{"compound": "Sc3ZrNi2", "space_group": "#123", "method": "SOGGA11", "volume [Å³ per atom]": 19.5}
{"compound": "V5Ag", "space_group": "Cmmm", "method": "r2SCAN meta-GGA", "volume [Å³ per atom]": 13.9}
{"compound": "BaSn2Cl6", "space_group": "C2/m", "method": "r2SCAN+rVV10", "volume [Å³ per atom]": 29.8}
{"compound": "NaCu15ZnBe7Si8Te32", "space_group": "#1", "method": "r2SCANh", "volume [Å³ per atom]": 25.6}
{"compound": "Pd3Al4", "space_group": "#146", "system": "no spin", "method": "r2SCAN meta-GGA", "volume [Å³ per atom]": 16.8}
{"compound": "C12H14N4", "space_group": "#2", "expt.": "volume 8.25 Å³/atom (100 K, diffraction)", "method": "r2SCAN+rVV10", "volume [Å³ per atom]": 7.8}
{"compound": "aluminium oxychloride (AlOCl)", "space_group": "#59", "expt.": "volume 16.71 Å³/atom (diffraction)", "method": "r2SCAN+rVV10", "volume [Å³ per atom]": 14.7}
{"compound": "Cs3Pt3In5", "space_group": "#187", "method": "r2SCAN meta-GGA", "volume [Å³ per atom]": 44.8}
{"compound": "B2Sc3N5", "space_group": "#160", "method": "DFT (PBEsol)", "volume [Å³ per atom]": 10.8}
{"compound": "La3Cu4Zn4", "space_group": "#71", "method": "r2SCAN meta-GGA", "volume [Å³ per atom]": 19.5}
{"compound": "α-bismuth triborate", "expt.": "volume 11.13 Å³/atom (diffraction)", "method": "SCAN", "volume [Å³ per atom]": 11.2}
{"compound": "Rb2Hg7", "space_group": "#164", "method": "r2SCAN meta-GGA", "volume [Å³ per atom]": 31.4}
{"compound": "LaBiO2Se", "space_group": "#11", "system": "+3% uniaxial strain along [001]", "method": "DFT (PBEsol)", "volume [Å³ per atom]": 20.9}
{"compound": "MgAgTe2", "space_group": "#38", "method": "DFT-LDA", "volume [Å³ per atom]": 24.5}
{"compound": "Y7Rh3", "space_group": "P63mc", "method": "r2SCAN meta-GGA", "volume [Å³ per atom]": 26.0}
{"compound": "Ti8Hg", "space_group": "I4/mmm", "method": "DFT (PBEsol)", "volume [Å³ per atom]": 16.9}